First-principles data

With r2SCAN, we obtain for RaGeO3 (#166) an energy of formation of -2.32 eV per atom.
With r2SCAN+rVV10, we obtain for orthorhombic KAs(001) on a tetragonal SnO2(110) substrate a work of separation of 0.950 J/m², a shortest distance across of 2.65 Å and an interface dipole of -3.51 eV.
With r2SCAN+rVV10 with HSE06 band edges, we obtain for a Te antisite on the Zn site in Zn2MgTe3 (#9) (at (0.0, 0.25, 0.5), Wyckoff 4a) an emission width at 300 K (hole capture at charge -1) of 0.45 eV.
With r2SCAN+rVV10, we obtain for Sn2Hg3Rb2S8 (#14) a computed least direct gap slope with log volume of 1.40 eV and a hydrostatic bulk modulus of 19.4 GPa.
Calculations on BeZnSi2N4 (#82) with r2SCAN yield a field gradient Vzz (Zn) of 1.23 ×10²¹ V/m², a field gradient's asymmetry (Zn) of 0.00, a quadrupole coupling size (Zn) of 3.61 MHz, a highest NQR line (Zn) of 1.08 MHz, a field gradient Vzz (Be) of 0.192 ×10²¹ V/m² and a field gradient's asymmetry (Be) of 0.00.
With SevenNet-0 (machine-learned potential), we obtain for MnSr2O3 (#71) (ε_[010] = +1%, uniaxial) a lowest optical phonon at the zone centre (negative if imaginary) of 75.12 cm⁻¹.
Experimentally, BaBiSe3 (orthorhombic BaBiSe3 type, P212121) has a band gap of 0.9 eV (powder, 300 K, diffuse reflectance). Calculations on BaBiSe3 (C2/m) with HSE06 yield a computed least direct gap of 1.46 eV, a computed band gap with spin-orbit coupling of 1.03 eV and a computed least direct gap with spin-orbit coupling of 1.10 eV.
With r2SCAN+rVV10, we obtain for C2H6ONCl (#11) an elastic constant (C44) of 6.8 GPa, an elastic constant (C55) of 6.3 GPa, an elastic constant (C66) of 2.1 GPa, an elastic constant (C15) of 8.1 GPa, an elastic constant (C25) of 1.0 GPa and an elastic constant (C35) of 5.2 GPa.
With r2SCAN, we obtain for CaMgIn4S8 (R3m) a field gradient Vzz (Ca) of 0.57 ×10²¹ V/m², a field gradient's asymmetry (Ca) of 0.00, a quadrupole coupling size (Ca) of 0.562 MHz, a highest NQR line (Ca) of 0.121 MHz, a field gradient Vzz (Mg) of -0.14 ×10²¹ V/m² and a field gradient's asymmetry (Mg) of 0.00.
With r2SCAN, we obtain for Zn3AuPtRhZr3 (#174) an absorption of a small sphere in water (400 to 700 nm) of 14 μm²/μm³ and an absorption of a small sphere in water (700 to 1350 nm) of 5.4 μm²/μm³.
With r2SCAN, we obtain for CrFe5 (C2/m) an elastic constant (C46) of 0.3 GPa.
With r2SCAN, we obtain for Ga4Pd5Sr2 (#69) a nearest neighbours (Pd–Ga) of 2.50 Å and a nearest neighbours (Sr–Ga) of 3.29 Å.